First-principles data

| Formula | Space group | Case | Method | Result | observed |
|---|---|---|---|---|---|
| LaZn<sub>2</sub>Si<sub>2</sub> | P4/mmm, no. 123 | - | DFT-r2SCAN | energy above the hull (EAH) 81 meV/atom; crystal binding energy relative to isolated atoms 3.66 eV/atom; total density of states (TDOS) at E<sub>F</sub> 0.28 per eV per atom; Sommerfeld constant without mass enhancement 3.30 mJ/(mol K²); theoretical density 5.78 g/cm^3 | - |
| Zr2VMnGe2 | P-4m2 | - | DFT-r2SCAN | energy above the hull (EAH) 15 meV/atom; crystal binding energy relative to isolated atoms 5.22 eV/atom; total density of states (TDOS) at E<sub>F</sub> 0.32 per eV per atom; Sommerfeld constant without mass enhancement 4.62 mJ/(mol K²); theoretical density 6.99 g/cm^3 | - |
| L12 TaRh<sub>3</sub> | - | - | DFT-r2SCAN | vib. entropy (50 K) 8.4 J/(mol K); vib. entropy (100 K) 38.8 J/(mol K); vib. entropy (200 K) 92.4 J/(mol K); vib. entropy (298 K) 128.8 J/(mol K); vib. entropy (600 K) 196.8 J/(mol K); vib. entropy (1000 K) 247.2 J/(mol K) | - |
| ZrV<sub>2</sub>WN<sub>2</sub> | P2<sub>1</sub>/m, no. 11 | - | PBEsol+DMFT | electronic specific heat coefficient 8.172 mJ/(mol K²) | - |
| K<sub>2</sub>GeSe<sub>3</sub> | P-1, no. 2 | - | r²SCAN+rVV10 | vib. entropy (50 K) 46.2 J/(mol K); vib. entropy (100 K) 109.2 J/(mol K); vib. entropy (200 K) 196.2 J/(mol K); vib. entropy (298 K) 252.6 J/(mol K); vib. entropy (600 K) 354.6 J/(mol K); vib. entropy (1000 K) 430.8 J/(mol K) | - |
| Rh<sub>2</sub>NiSb | I4/mmm, no. 139 | - | PBEsol+DMFT | electronic specific heat coefficient 17.704 mJ/(mol K²) | - |
| Zr<sub>4</sub>CuGa | I422, no. 97 | - | DFT-r2SCAN | energy above the hull (EAH) 18 meV/atom; crystal binding energy relative to isolated atoms 5.23 eV/atom; total density of states (TDOS) at E<sub>F</sub> 0.86 per eV per atom; Sommerfeld constant without mass enhancement 12.24 mJ/(mol K²); theoretical density 7.03 g/cm^3 | - |
| CaAl9TiO15(BO3) | P63/m | element: Ca | r²SCAN, harmonic | upper edge divided by lower edge of the lowest-frequency gap in the r2SCAN phonon spectrum (set to 1 without a gap) 1.16; DFT-r2SCAN zero point energy 92.3 meV/atom; vib. entropy (298 K, r2SCAN) 354 J/(mol K); r2SCAN Ca-projected mean phonon frequency ⟨ω⟩ 191 1/cm; calcium mean force constant ⟨F⟩ calculated with r2SCAN 124 N/m | - |
| InTa<sub>2</sub>S<sub>4</sub> | Imm2, no. 44 | - | DFT-r2SCAN | energy above the hull (EAH) 1 meV/atom; crystal binding energy relative to isolated atoms 5.41 eV/atom; total density of states (TDOS) at E<sub>F</sub> 0.32 per eV per atom; Sommerfeld constant without mass enhancement 5.18 mJ/(mol K²); theoretical density 6.48 g/cm^3; DFT+SOC formation energy -1.101 eV/atom | - |
| K2Ga3 | I4/mmm | - | a learned potential, harmonic, on a structure that the potential relaxed and DFT didn't | upper edge divided by lower edge of the lowest-frequency gap in the phonon spectrum computed with a machine-learning force field (1 without a gap) 1; E<sub>ZP</sub> (ML potential) 21.7 meV/atom; vibrational entropy at 298 K from a machine-learning potential 214.5 J/(mol K) | - |
| V3MnFe2 | Cmmm | - | DFT-r2SCAN | energy above the hull (EAH) 28 meV/atom; crystal binding energy relative to isolated atoms 4.55 eV/atom; total density of states (TDOS) at E<sub>F</sub> 0.44 per eV per atom; Sommerfeld constant without mass enhancement 6.24 mJ/(mol K²); theoretical density 6.74 g/cm^3 | - |
| AgTeS<sub>2</sub>Br | P2<sub>1</sub>/m, no. 11 | - | r²SCAN+rVV10 | energy above the hull (EAH) 54 meV/atom; crystal binding energy relative to isolated atoms 2.79 eV/atom; total density of states (TDOS) at E<sub>F</sub> 0.05 per eV per atom; Sommerfeld constant without mass enhancement 0.60 mJ/(mol K²); theoretical density 4.96 g/cm^3; DFT+SOC formation energy -0.118 eV/atom | - |
| CaAu<sub>11</sub>Si | C2/m, no. 12 | - | DFT-r2SCAN | energy above the hull (EAH) 40 meV/atom; crystal binding energy relative to isolated atoms 3.59 eV/atom; total density of states (TDOS) at E<sub>F</sub> 0.30 per eV per atom; Sommerfeld constant without mass enhancement 9.1 mJ/(mol K²); theoretical density 15.24 g/cm^3; DFT+SOC formation energy -0.181 eV/atom | - |
| WC-type molybdenum monocarbide (MoC) | - | - | r²SCAN, quasi-harmonic to first order, at constant pressure, with the electrons' part, if any | r2SCAN isobaric heat capacity at room temperature 35.4 J/(mol K) | MoC (phase not stated): heat capacity 30.88 J/(mol K) (298.15 K) |
| tetragonal Fe2B | I4/mcm | - | r²SCAN, quasi-harmonic to first order, at constant pressure, with the electrons' part, if any | r2SCAN isobaric heat capacity at room temperature 62.7 J/(mol K) | - |
| V<sub>4</sub>ZnC<sub>2</sub>As | P-6m2, no. 187 | - | DFT-r2SCAN | energy above the hull (EAH) 54 meV/atom; crystal binding energy relative to isolated atoms 5.29 eV/atom; total density of states (TDOS) at E<sub>F</sub> 0.50 per eV per atom; Sommerfeld constant without mass enhancement 9.36 mJ/(mol K²); theoretical density 6.45 g/cm^3 | - |
| BaCa<sub>2</sub>Sb<sub>2</sub> | P-3m1, no. 164 | - | PET-OMAD-S (machine-learned potential) | lowest zone-center optical phonon frequency (negative if imaginary) 70.58 1/cm; average linear thermal expansion coefficient at room temperature 11.52 ppm/°C; linear thermal expansion coefficient perpendicular to the c axis at room temperature 13.99 ppm/°C; α<sub>c</sub> at room temperature 6.581 ppm/°C; thermodynamic Grüneisen parameter γ<sub>th</sub> at room temperature 0.982; molar heat capacity at constant pressure and 300 K 122.35 J/(mol K) | - |
| Ta<sub>3</sub>Mn<sub>8</sub>Zn | P3m1, no. 156 | - | DFT-r2SCAN | energy above the hull (EAH) 72 meV/atom; crystal binding energy relative to isolated atoms 4.28 eV/atom; total density of states (TDOS) at E<sub>F</sub> 0.67 per eV per atom; Sommerfeld constant without mass enhancement 19.1 mJ/(mol K²); theoretical density 10.41 g/cm^3; DFT+SOC formation energy -0.020 eV/atom | - |
| magnesium gallium selenide (MgGa2Se4) | R-3m, no. 166 | - | r²SCAN+rVV10 | vib. entropy (50 K) 30.8 J/(mol K); vib. entropy (100 K) 87.5 J/(mol K); vib. entropy (200 K) 179.9 J/(mol K); vib. entropy (298 K) 242.9 J/(mol K); vib. entropy (600 K) 360.5 J/(mol K); vib. entropy (1000 K) 448.7 J/(mol K) | - |
| TiVSi<sub>2</sub>As<sub>2</sub> | P4mm, no. 99 | - | DFT-r2SCAN | energy above the hull (EAH) 59 meV/atom; crystal binding energy relative to isolated atoms 4.62 eV/atom; total density of states (TDOS) at E<sub>F</sub> 0.38 per eV per atom; Sommerfeld constant without mass enhancement 5.34 mJ/(mol K²); theoretical density 5.64 g/cm^3 | - |
| La<sub>2</sub>PtAs | Cmcm, no. 63 | - | r²SCAN+rVV10 | energy above the hull (EAH) 77 meV/atom; crystal binding energy relative to isolated atoms 5.87 eV/atom; total density of states (TDOS) at E<sub>F</sub> 0.73 per eV per atom; Sommerfeld constant without mass enhancement 6.92 mJ/(mol K²); theoretical density 8.37 g/cm^3; DFT+SOC formation energy -1.441 eV/atom | - |
| SnBiSb | P3m1, no. 156 | - | r²SCAN+rVV10 | energy above the hull (EAH) 64 meV/atom; crystal binding energy relative to isolated atoms 2.88 eV/atom; total density of states (TDOS) at E<sub>F</sub> 0.53 per eV per atom; Sommerfeld constant without mass enhancement 3.72 mJ/(mol K²); theoretical density 8.23 g/cm^3; DFT+SOC formation energy 0.055 eV/atom | - |
| calcite LuBO3 | R-3c | - | DFT-r2SCAN | average linear thermal expansion coefficient at room temperature 2.470 ppm/°C; thermodynamic Grüneisen parameter γ<sub>th</sub> at room temperature 0.479; molar heat capacity at constant pressure and 300 K 81.35 J/(mol K); entropy at 298.15 K 87.25 J/(mol K) | linear thermal expansion coefficient 11.69 10⁻⁶/K (along c, 293 K, high-temperature powder XRD) |
| CaPt2In7 | I4/mmm | - | DFT-r2SCAN | energy above the hull (EAH) 67 meV/atom; crystal binding energy relative to isolated atoms 3.50 eV/atom; total density of states (TDOS) at E<sub>F</sub> 0.46 per eV per atom; Sommerfeld constant without mass enhancement 10.9 mJ/(mol K²); theoretical density 8.64 g/cm^3; DFT+SOC formation energy -0.468 eV/atom | - |